monoclinic Ba2MgSi2O7, N substitutional on O, Wyck. 4e, frac. coords 0 0.33 0.25, defect's lowest-energy growth limit / r2SCAN with HSE06 band edges / E_f(q = +1, EF = E_VBM): 1.11 eV / E_f(q = 0, EF = E_VBM): 2.08 eV / E_f(q = -1, EF = E_VBM): 4.46 eV
1T-ZrS2 / r²SCAN / Frohlich parameter (hole): 1.7 / electron polaron coupling constant α: 1.5
MgRuO4 (space group Pnc2), +1.6% biaxial strain in the (001) plane / SevenNet-0 (machine-learned potential) / lowest zone-centre optic mode frequency (negative when imaginary): 120.7 1/cm
CsKPtS2 (space group Imm2) / r2SCAN+rVV10 / electron effective mass m*: 1.00 m₀
orthorhombic Gd2(CN2)NCl (space group Cmmm) / r2SCAN shifted to the HSE06 gap / index of refraction along a at a wavelength of 589 nm: 2.27 / refractive index for 589 nm light polarised parallel to the b-axis: 2.35 / RI at 589 nm (along c): 2.21
GaBr3 (space group P21/c) / r2SCAN+rVV10 / C46: -0.4 GPa
C11b Cr2Al (space group I4/mmm), +2% uniaxial strain along [100] / GGA-PBEsol / lowest zone-centre optic mode frequency (negative when imaginary): 214.6 1/cm
tetragonal Sc2FeCuC (space group P4/mmm) / r²SCAN / ρλ along the worst axis: 25.6 ×10⁻¹⁶ Ω m²
C8H10CuN4O6 (space group P-1) / r2SCAN+rVV10 / me* (DOS): 21 m₀ / effective conduction band density of states (300 K): 2.3e+21 cm⁻³ / spacing of the two lowest conduction bands in the spin channel of the CBM: 0.00 eV / exchange splitting between the conduction band minima of the two spin channels: 1.19 eV / hole mass: 13 m₀ / density-of-states mass md* for holes: 7.3 m₀
tetragonal MgZn2O3 (space group I4/mmm), Al substitutional on Zn, 25% Al-doped / SG4 / calculated largest spacing between adjacent energy levels near the Fermi level: 0.837 eV / calculated highest occupied to lowest unoccupied eigenvalue gap: 0.000 eV; vs experiment: MgZn2O3 (alloy, P63mc): band gap = 3.99 eV (film, optical transmission)
orthorhombic AlCm3S6 (space group Cmc21) / r²SCAN / Vzz at the Al nucleus: -0.79 ×10²¹ V/m² / quadrupole asymmetry parameter for aluminum: 0.81 / magnitude of e²qQ/h at the Al site: 2.81 MHz / maximum aluminum nuclear quadrupole resonance (NQR) frequency: 0.767 MHz
hexagonal GaHf3N2 (space group P63/mmc) / r²SCAN / interband ε2 at 3 eV: 12 / interband ε2 at 5 eV: 5.4